monoclinic ordered Hf0.5Ti0.5O2 (C2/m, No. 12), (010) biaxial strain, ε = +2% | r2SCAN+D3(BJ)-ATM | theoretical smallest direct gap 3.343 eV
simple hexagonal Sn(0001) surface | PBE | surface energy 0.39 J/m2; vs measured: Sn (I41/amd): mean surface energy = 0.685 J/m² (at the melting point)
trigonal Nb4C3S (P3m1, No. 156) | PBEsol with the coupling to phonons | Sommerfeld coefficient γ 12.09 mJ/(mol K²)
trigonal In4SiP (P-3m1, No. 164) | r2SCAN | density 5.75 g/cm³ | energy above competing phases 103 meV/atom | cohesive energy 2.96 eV/atom | states at Fermi level 0.33 per eV per atom
tetragonal SrPd2Al2 (I4/mmm, No. 139), wavelength: 633, thickness: 10 | PBEsol | mean absorption of a small sphere in water from 400 to 700 nm 35.5 μm² per μm³ | mean absorption of a small sphere in water from 700 to 1350 nm 2.5 μm² per μm³ | mean ε2 of the transitions between bands from 800 to 2500 nm 38.6
orthorhombic LiNiGe (Pnma, No. 62) | r2SCAN | volume 14.1 Å³/atom
hexagonal LiHg3 (P63/mmc, No. 194) | r2SCAN | net moment 0.00 μB/atom
rhombohedral perovskite HgTiO3 (R-3c, No. 167) | PBEsol | volume 11.4 Å³/atom
AgGaTe2 (I-42d) | GLLB-SC | hole mass (harmonic mean over directions) 0.140 m_e
tetragonal NaLuF4 (I41/amd, No. 141) | r2SCAN | net moment 0.00 μB/atom
HfO2 (Pca21), +3% uniaxial strain along [100] | HSE06@PBE | theoretical band gap 6.35 eV; vs measured: unstrained HfO2 (amorphous): band gap = 5.7 eV (electron energy loss spectroscopy)
orthorhombic HfNF (Pmmn, No. 59) | r2SCAN | volume 13.3 Å³/atom
orthorhombic BaSi (Cmcm, No. 63) | PBEsol | lattice constant a 4.955 Å | lattice constant b 11.91 Å | lattice constant c 4.083 Å | density 4.558 g/cm³ | mean distance to the nearest neighbour 2.912 Å; vs measured: a = 5.028, b = 11.929, c = 4.131 Å (diffraction, on the paper's own axes), density = 4.433 g/cm³ (X-ray)
hexagonal ordered Ba0.5Sr0.5As (P63/mmc, No. 194) | r2SCAN+rVV10 with independent particles and r2SCAN+rVV10's gap, at long wavelengths | long-wave birefringence by independent particles 0.514 | long-wave refractive index by independent particles 3.08
SiO2: α-quartz with 1 Ge and 3 O added, and 1 Si removed, structure f059d4 | r2SCAN | energy from the start -2.77 eV
LiEuInS3 (Cmcm) | r2SCAN+rVV10 (remark: the magnetic order is undecided) | largest atomic moment 6.81 μB | magnetisation 0.68 T | size of the spin polarisation at Fermi level 89 % | lead of parallel spins over the best other order 2 meV per magnetic atom
orthorhombic Nb2VC2 (Immm, No. 71) | r2SCAN | density 7.14 g/cm³ | energy above competing phases 78 meV/atom | cohesive energy 7.12 eV/atom | states at Fermi level 0.44 per eV per atom
orthorhombic SrIr2B2 (Fddd, No. 70) | r2SCAN | net moment 0.00 μB/atom
tetragonal BaPbP (P4/nmm, No. 129) | r2SCAN | density 6.12 g/cm³ | energy above competing phases -1 meV/atom | cohesive energy 3.60 eV/atom | states at Fermi level 0.35 per eV per atom
trigonal MgBe2P2 (P-3m1, No. 164) | PBEsol, Reuss's bound at 300 K | Reuss bulk modulus at 300 K by PBEsol 88 GPa
AlNbO4 (C2/c) | PBE | hole mass (harmonic mean over directions) 1.097 m_e
TaOCl2 (C2/m) | HSE06 | theoretical least direct gap 1.91 eV
tetragonal CuWAl6 (P4/mmm, No. 123) | SevenNet-l3i5 (machine-learned potential) | lowest optical phonon at the zone centre (negative if imaginary) 41.70 cm⁻¹
LuAgF4 (I4/mcm) | HSE06 | theoretical least direct gap 4.51 eV
NiPO3 (C2/m) | HSEsol (remark: not the ground state) | net moment 0.40 μB/atom
orthorhombic ZrRhGe (Pnma, No. 62) | r2SCAN+rVV10 | net moment 0.00 μB/atom
orthorhombic LiGdO2 (Pnma, No. 62) | r2SCAN | lead of parallel spins over the best other order -4.3 meV per magnetic atom
2H-SnS2 (P-3m1), -1.5% biaxial strain in the (0001) plane, other dimensions held | B3LYP | theoretical smallest direct gap 3.119 eV; vs measured: unstrained SnS2 (CdI2 type, P-3m1): smallest direct gap = 2.88 eV (single crystal, forbidden direct transitions, optical absorption)
trigonal CoSb2O6 (P-31m, No. 162) | r2SCAN+U | volume 11.6 Å³/atom; vs measured: CoSb2O6 (P42/mnm): volume = 11.14 Å³/atom (diffraction)
tetragonal SrPt4Ge4 (I4/m, No. 87) | r2SCAN | energy of formation -0.55 eV/atom
orthorhombic Ba2NiTiO5 (Pmmm, No. 47) | r2SCAN+rVV10 | energy of formation -2.81 eV/atom
PdNiSi4 (R-3m) | LAK (remark: doubtful: it includes the strain energy of another functional's geometry) | energy of formation -0.02 eV/atom